Simulation summary

We ran rev-vdW-DF2 on Sn2P2Se6 (P21/c) and found that its formation energy is -0.25 eV/atom.
When Cd$_7$ZnS$_6$Se$_2$ (P3m1) is calculated with SevenNet-0 (machine-learned potential), the formation energy is -0.65 eV/atom.
When Ba$_6$Rh$_2$Ag (C2/m) is calculated with r²SCAN+rVV10, the formation energy is -0.18 eV/atom.
Experimentally, RbAuCl4 (C2/c) has a formation enthalpy of -614 kJ/mol (isoperibol solution calorimetry). When rubidium tetrachloroaurate (C2/c) is calculated with revTPSS, the formation energy is -0.93 eV/atom.
We ran r²SCAN+U on Cu$_{23}$CrO$_{24}$ (P$\bar{1}$) and found that its formation energy is -0.85 eV/atom.
When VNiGa2 (P4/mmm) is calculated with r²SCAN, the formation energy is -0.29 eV/atom.
We ran optPBE-vdW on Co$_4$Rh (I4/m) and found that its formation energy is 0.04 eV/atom.
We ran r²SCAN+rVV10 on MgAl(HPO4)(PO4)·2H2O (P21) and found that its formation energy is -2.16 eV/atom.
When Mn$_3$ZnGa$_2$ (P4/mmm) is calculated with r²SCAN, the formation energy is -0.18 eV/atom.
We ran r²SCAN+rVV10 on Li$_3$CePa$_2$Te$_6$ (C2/m) and found that its formation energy is -1.17 eV/atom.
In the lab, CuZn3 (phase not stated) shows a formation enthalpy of -30.1 kJ/mol (298 K). When CuZn$_3$ (P6$_3$/mmc) is calculated with r²SCAN, the formation energy is -0.09 eV/atom.
We ran HSE06 on BaNd$_2$CoO$_5$ (Immm) and found that its formation energy is -2.85 eV/atom.
When Nb2VTe4Se2 (P3m1) is calculated with r²SCAN+rVV10, the formation energy is -0.59 eV/atom.
As measured, NiF2 (P42/mnm) has a formation enthalpy of -157.2 kcal/mol (298 K). When NiF2 (Pbcn) is calculated with r²SCAN+U, the formation energy is -2.30 eV/atom.
When Ti$_4$Pt$_4$Ge$_3$Si (Amm2) is calculated with r²SCAN+SOC (remark: doubtful: it includes the strain energy of another functional's geometry), the formation energy is -1.00 eV/atom.
When Rb3K2TlBr6 (C2/m) is calculated with r²SCAN+rVV10, the formation energy is -1.80 eV/atom.
When AgPt$_2$S$_4$ (P2/m) is calculated with r²SCAN, the formation energy is -0.40 eV/atom.
When Mg3Pt4Al (P4/mmm) is calculated with r²SCAN, the formation energy is -0.97 eV/atom.
We ran r²SCAN on Sc$_3$BSb (Pm$\bar{3}$m) and found that its formation energy is -0.75 eV/atom.
When Cu2AlGaTe4 (Pc) (2 + 2 superlattice) is calculated with PBEsol, the formation energy is -0.27 eV/atom.
We ran PBEsol on TaV$_2$C$_2$ (R$\bar{3}$m) and found that its formation energy is -0.57 eV/atom.
When AgZnBSe3 (Cc) is calculated with r²SCAN+rVV10, the formation energy is -0.35 eV/atom.
When BaCuZnAl (R3m) is calculated with HSE06, the formation energy is -0.23 eV/atom.
We ran MS2 on BaRu$_2$Sb$_2$ (I4/mmm) (remark: doubtful: it includes the strain energy of another functional's geometry) and found that its formation energy is -0.46 eV/atom.